First-principles data

Task: estimate the PBEsol+SOC result for La3ZnN (P4/mmm).
Answer: density of states within about 0.4 eV of the Fermi energy 0.815 states/eV per atom

Q: What does r²SCAN with hybrid band edges give for amorphous Nb0.8Sr0.2O1.6N0.4 on GaN (remark: a learned potential made the glass)?
A: The valence band offset Ev(GaN) − Ev(Nb0.8Sr0.2O1.6N0.4) is 0.16 eV.

Q: What does r²SCAN+rVV10 shifted to the HSE06 gap give for technetium trioxide fluoride (P21/c)?
A: The refractive index at 589 nm for light polarized at 38° to a is 2.10, the refractive index nb at 589 nm is 2.35 and the n at 589 nm along the indicatrix axis 42° from the crystallographic c axis is 2.50.

Task: estimate the DFT (r2SCAN) result for UCu2Sr2S5 (C2/m) (at 300 kelvin).
Answer: median mean free path of heat-carrying phonons 28 nm, thermal-conductivity-weighted median phonon group velocity 2.2 km s⁻¹ and median heat-carrier lifetime 12 ps

Task: estimate the DFT (r2SCAN) result for ZrSr3F10 (Cmcm).
Answer: calculated smallest valence-to-conduction band separation at the same k-point 6.65 eV

Q: What does DFT (r2SCAN) give for InScMgS4 (Imma)?
A: The bulk modulus divided by modulus of rigidity is 2.53, the speed of sound (longitudinal) is 5.86 km s⁻¹, the transverse wave speed cT is 2.98 km s⁻¹, the average sound velocity is 3.34 km s⁻¹, the TD is 356 K and the minimal lattice thermal conductivity (k_min) is 0.84 W m-1 K-1.

Q: What does DFT (r2SCAN) give for Mn23Ho6 (Fm-3m) (remark: not an altermagnet)?
A: The spin polarisation of the current along its most favourable direction is 0.00 %, the largest altermagnetic band splitting is 0.00 eV and the avg. altermagnetic splitting ΔE_avg is 0.000 eV.

Task: estimate the DFT (r2SCAN) result for ScLiK2I2Br4 (I4/m) ((110)-plane biaxial strain: +0.75%).
Answer: (110) out-of-plane strain -0.612 %

Q: What does DFT-PBEsol give for Tl2Se5(110) surface (C2/m) (12.3 Å thick film)?
A: The specific surface energy is 0.16 J m-2.

Q: What does DFT (r2SCAN) give for URbBS4 (P21/m)?
A: The energy above the convex hull is 0.0 meV/atom, the cohesive energy per atom is 4.82 eV/atom, the ρ is 4.68 g/cm3 and the energy of formation including the spin-orbit interaction is -1.362 eV/atom.

Q: What does DFT (r2SCAN) give for K2Zr(IO3)6 (R-3)?
A: The vibrational free energy F_vib at T = 50 K is 61 meV/atom, the vibrational free energy F_vib at T = 100 K is 58 meV/atom, the vibrational free energy F_vib at T = 200 K is 44 meV/atom, the vibrational free energy F_vib at T = 298 K is 22 meV/atom, the vibrational free energy F_vib at T = 600 K is -82 meV/atom and the vibrational free energy F_vib at T = 1000 K is -275 meV/atom.

Task: estimate the hybrid DFT (HSE06) result for an aluminum–zirconium defect pair (AlHf–ZrHf) in polar orthorhombic hafnium(IV) oxide (Pca21).
Answer: (+/0) thermodynamic transition level above the valence band edge 0.48 eV, (+/0) thermodynamic transition level below the conduction band edge 5.61 eV, (0/−) thermodynamic transition level above the valence band edge 1.00 eV and (0/−) thermodynamic transition level below the conduction band edge 5.08 eV

Task: estimate the r²SCAN+rVV10 shifted to the HSE06 gap result for BaGa2Te4 (P4/nbm).
Answer: n(E ⊥ c) at 589 nm 3.11 and nc(589 nm) 3.47

Q: What does SevenNet-l3i5 (machine-learned potential) give for KTaO3 (Pm-3m) (-1.2% uniaxial strain along [001])?
A: The volume is 13.0 Å³/atom.
Experimentally, unstrained KTaO3 (Pm-3m) has a volume of 12.69 Å³/atom (298 K, diffraction).

Task: estimate the DFT (r2SCAN) result for ScY8 (I4/mmm).
Answer: average Bader volume of Y 32.7 Å^3 and average Bader volume of Sc 31.1 Å^3

Q: What does r²SCAN+rVV10 give for SrAl2Te2Se2 (Cccm) (at 600 K)?
A: The κL along a is 0.98 W m-1 K-1, the LTC along the b-axis is 0.44 W m-1 K-1 and the κL,c is 0.44 W m-1 K-1.

Task: estimate the DFT (r2SCAN) result for 4H-germanium.
Answer: hole effective mass in the ab plane 0.32 m0 and m*h,∥c 0.48 m0
As measured, Ge (Fd-3m) has a hole mass of 0.28 m_e (298 K). As measured, Ge (phase not stated) has a hole mass of 0.37 m_e (4 K, averaged mass).

Q: What does hybrid DFT (HSE06) give for FeLaMg2Ba (P4/mmm) (remark: doubtful: it includes the strain energy of another functional's geometry)?
A: The enthalpy of formation is 0.35 eV/atom.

Q: What does DFT-PBEsol give for double perovskite barium iron molybdenum oxide ((110)-plane biaxial strain: -1.6%)?
A: The density of states within about 0.2 eV of the Fermi energy is 0.181 states/eV per atom, the spin polarization ratio near the Fermi energy is -99.80 %, the largest on-site spin moment is 3.683 Bohr magnetons, the total energy per atom referenced to zero strain is 6.726 meV/atom and the direction-averaged in-plane stress σip (positive for tension) is -5.089 GPa.
When unstrained Ba2FeMoO6 (Fm-3m) is measured, the ordered moment is 4.1 μB (for Fe, 10 K, neutron powder diffraction).

Q: What does r²SCAN + SOC give for SrCl6F2 (P-1)?
A: The valence-band spin splitting Δv is 0.00 meV, the linear-in-k valence-band spin-splitting parameter is 0.00 eV Å, the CB spin splitting is 0.00 meV and the SOC-induced spin-splitting parameter α (conduction band) is 0.00 eV Å.

Q: What does DFT (r2SCAN) give for Co2YB2 (I4/mmm)?
A: The ε2^inter(0.5 eV) is 19, the ε2^inter(0.75 eV) is 20, the ε2^inter(1 eV) is 30, the ε2^inter(1.25 eV) is 24, the ε2^inter(1.5 eV) is 17 and the ε2^inter(2 eV) is 16.

Q: What does DFT (r2SCAN) give for Mo3W2Si3 (Ibam)?
A: The Fermi-level density of states g(EF) in the presence of SOC is 0.48 per eV per atom.

Q: What does DFT (r2SCAN) give for OsZrSi (Pnma)?
A: The volume is 16.2 Å³/atom.

Task: estimate the DFT (r2SCAN) result for NpCdLaO6 (P-31c).
Answer: energy above the convex hull 77 meV/atom, cohesive energy per atom 5.59 eV/atom, ρ 6.90 g/cm3 and energy of formation including the spin-orbit interaction -2.704 eV/atom